Computed values

## orthorhombic InGaS3 (indium gallium sulfide) [Cmc21], Si(Ga), under the most favorable growth conditions for the defect
r²SCAN+rVV10 with HSE06 band edges results
remark: further charges may be stable
defect formation energy ΔHD,q (q = +1, EF = EV): -1.55 eV
defect formation energy ΔHD,q (q = -1, EF = EV): 4.09 eV

## monoclinic BaPtAs2 (barium platinum arsenide) [Cm]
r²SCAN+rVV10 results
computed SOC-corrected band gap: 0.00 eV

## monoclinic BaSrCuO3 (barium strontium copper oxide) [C2/m]
r²SCAN results
mean atomic spin moment of copper including its induced spin density: 0.53 μB

## trigonal Fe2Co3Ge (iron cobalt germanide) [P-3m1]
WC results
DOS within ~0.2 eV of EF: 0.853 states/eV per atom
spin polarization near the Fermi level: -58.44 %
max. atomic spin moment ms: 2.761 μB

## Fe5GaP [P4/mmm]
MN15-L results
DOS within ~0.4 eV of EF: 0.629 states/eV per atom
spin polarization near the Fermi level: -45.31 %
max. atomic spin moment ms: 2.837 μB

## orthorhombic Y-Ru-Zn compound Y3Ru3Zn8 [Immm]
r²SCAN results
second-order elastic constant C11: 166 GPa
second-order elastic constant C12: 70.9 GPa
second-order elastic constant C13: 81.0 GPa
second-order elastic constant C22: 144 GPa
second-order elastic constant C23: 78.1 GPa
second-order elastic constant C33: 154 GPa

## orthorhombic Ba3GeO4 [Pmn21], p-type conduction
HSE06 + SOC results
maximum power factor divided by relaxation time at 300 K: 8.6 ×10¹⁰ W/(m K² s)
maximum power factor divided by relaxation time at 600 K: 26 ×10¹⁰ W/(m K² s)
maximum power factor divided by relaxation time at 900 K: 44 ×10¹⁰ W/(m K² s)

## orthorhombic BaPdO2 (barium palladium oxide) [Cmcm]
r²SCAN + SOC results
r2SCAN gap with SOC: 1.90 eV

## Ba4BiS2 [Cmcm]
r²SCAN+rVV10 results
mean atomic volume: 38.9 A^3/atom

## orthorhombic CaCuO2 (calcium copper oxide) [Cmmm]
r²SCAN results
linear pressure coefficient of Eg: -1.0 meV/GPa
computed band gap volume deformation potential: 0.12 eV
computed direct-gap volume deformation potential aV: -0.43 eV
relative change in magnetic moment per unit volumetric strain, (dM/M)/(dV/V): 0.38
bulk modulus (K): 120 GPa
observed: CaCuO2 (P4/mmm): bulk modulus 96 GPa

## orthorhombic Ag2FeSnSe4 (silver iron tin selenide) [Pmn21], T = 300 K
r²SCAN+rVV10 results
a-axis lattice thermal conductivity: 0.89 W m⁻¹ K⁻¹
lattice thermal conductivity κl in the b direction: 0.57 W m⁻¹ K⁻¹
κL,c: 0.74 W m⁻¹ K⁻¹

## F-43m GaP(100) on R-3 La4Ti3O12(10-14)
r²SCAN+rVV10 results
work of separation per unit area: 1.19 J m⁻²
shortest interfacial contact distance: 1.86 Å
interfacial dipole energy: 1.78 eV